Computed values

| formula | case | method | volume [Å^3/atom] | lab value |
|---|---|---|---|---|
| δ-HfN | -3.6% (110) biaxial strain | GGA-PBE | 11.1 | unstrained HfN (Fm-3m): volume = 11.53 Å³/atom (diffraction) |